DFT results

With r²SCAN, we obtain for the 193Ir Mössbauer parameters of KSbO3-type Bi3Ir3O11 an isomer shift against Ir metal (Ir) of -0.78 mm/s.
Calculations on LiSrBO3 [P21/c] with BEEF-vdW yield a formation energy of -2.70 eV per atom.
Calculations on C7H9AuN4S2 [P-1] with r2SCAN+rVV10 yield an energy above hull of 226 meV/atom, a cohesive energy of 4.52 eV/atom, a density of 2.50 g/cm³ and a formation energy with spin-orbit coupling of 0.011 eV/atom.
With r²SCAN, we obtain for VTaNb [P3m1] a formation energy of 0.07 eV per atom.
Calculations on Ga2I3 [P21/c] with r2SCAN+rVV10 yield an elastic constant (C44) of 9.0 GPa, an elastic constant (C55) of 6.6 GPa, an elastic constant (C66) of 8.6 GPa, an elastic constant (C15) of -0.9 GPa, an elastic constant (C25) of -1.9 GPa and an elastic constant (C35) of 1.6 GPa.
With r2SCAN+rVV10, we obtain for CsCrP2Se5S2 [C2] a mean Bader basin volume (Cs) of 38.3 Å³, a mean Bader basin volume (Cr) of 10.6 Å³, a mean Bader basin volume (P) of 13.6 Å³, a mean Bader basin volume (Se) of 32.3 Å³ and a mean Bader basin volume (S) of 30.6 Å³.
Calculations on TiRuCoP2 [I-4m2] with HSE06 yield a computed band gap of 0.00 eV.
With r2SCAN+U, we obtain for Cu3Co(PO4)4 [Pm] a computed band gap of 0.07 eV.
Calculations on Mg2TcO4 [Imm2] with r²SCAN yield a mean electron effective mass of 4.50 electron masses.
Calculations on InAlP2 [P-4m2] (at 1 GPa) with r2SCAN+D3(BJ) yield a volume of 22.4 Å³ per atom.
Calculations on BaTiN2 [P4/nmm] with r²SCAN yield a vibrational free energy (50 K) of 60 meV/atom, a vibrational free energy (100 K) of 58 meV/atom, a vibrational free energy (200 K) of 46 meV/atom, a vibrational free energy (298 K) of 27 meV/atom, a vibrational free energy (600 K) of -70 meV/atom and a vibrational free energy (1000 K) of -255 meV/atom.
With r2SCAN+D3(BJ), we obtain for V2Hf2S5Se3 [Pm] a computed band gap of 0.00 eV.
With WC, we obtain for Ta4RhCu [Cmmm] a volume of 16.2 Å³ per atom.
With r2SCAN+U, we obtain for Cs2NpBr2Cl4 [I4/mmm] a volume of 35.8 Å³ per atom.
With r²SCAN, we obtain for LaPtGa [P63/mmc] a field gradient Vzz (La) of -7.24 ×10²¹ V/m², a field gradient's asymmetry (La) of 0.00, a quadrupole coupling size (La) of 36.0 MHz, a highest NQR line (La) of 7.72 MHz, a field gradient Vzz (Ga) of 15.7 ×10²¹ V/m² and a field gradient's asymmetry (Ga) of 0.00.
With r²SCAN, we obtain for orthorhombic BeSiN2 (at 600 K) a frequency below which heat is carried (50%) of 217 cm-1 and a frequency below which heat is carried (90%) of 502 cm-1.
Calculations on positive charge carriers (holes) in HfTiS4 [P2/m] with r2SCAN+SOC (remark: The undoped crystal's own electrons and holes change the coefficient by 10 μV/K or more up to 10¹⁹ per cm³ at 600 K and up to 10¹⁹ at 900 K, and the second set's often at heavier doping and lower temperature too. Those values hang on the gap, and on giving electrons and holes the same relaxation time. r2SCAN usually makes a gap too narrow. HSE06 gives these bands a gap of 1.08 eV) yield a highest power factor over relaxation time (300 K) of 15 ×10¹⁰ W/(m K² s), a highest power factor over relaxation time (600 K) of 38 ×10¹⁰ W/(m K² s) and a highest power factor over relaxation time (900 K) of 67 ×10¹⁰ W/(m K² s).
Calculations on 1T-SnSe2 with HSE06 yield a computed least direct gap of 1.86 eV. As measured, it has a smallest direct gap of 1.62 eV (optical measurement).
Calculations on URh2Ge2 [P4/nmm] with r²SCAN yield a net magnetic moment of 0.00 μB per atom.
With r²SCAN, we obtain for YPd4Ga8 [I4/mmm] an electrons per atom (filled shells, Ga 4p) of 2.1 and a band centre from the Fermi level (filled shells, Ga 4p) of -4.14 eV.
With r²SCAN, we obtain for Ba5PdN [C2/c] a field gradient Vzz (N) of 0.60 ×10²¹ V/m², a field gradient's asymmetry (N) of 0.64, a quadrupole coupling size (N) of 0.294 MHz and a highest NQR line (N) of 0.267 MHz.
With r²SCAN, we obtain for Ru3Ir [P63/mmc] a density of 15.06 g/cm³, an energy above competing phases of -10 meV/atom, a cohesive energy of 6.56 eV/atom and a states at Fermi level of 0.74 per eV per atom.
With r²SCAN, we obtain for Sc3Ni3Zn8 [Immm] a states at the Fermi level per eV per atom of its element (Sc 3d) of 1.01, a states at the Fermi level per eV per atom of its element (Ni 3d) of 0.52 and a states at the Fermi level per eV per atom of its element (Zn 3d) of 0.012.
With r²SCAN, we obtain for Co4Ga [I4/m] (-1.2% biaxial strain in the (001) plane) (remark: doubtful) an orbital moment of the most magnetic element of 0.065 μB, an energy relative to the unstrained cell of 1.790 meV/atom and a mean in-plane stress, positive in tension of -2.508 GPa.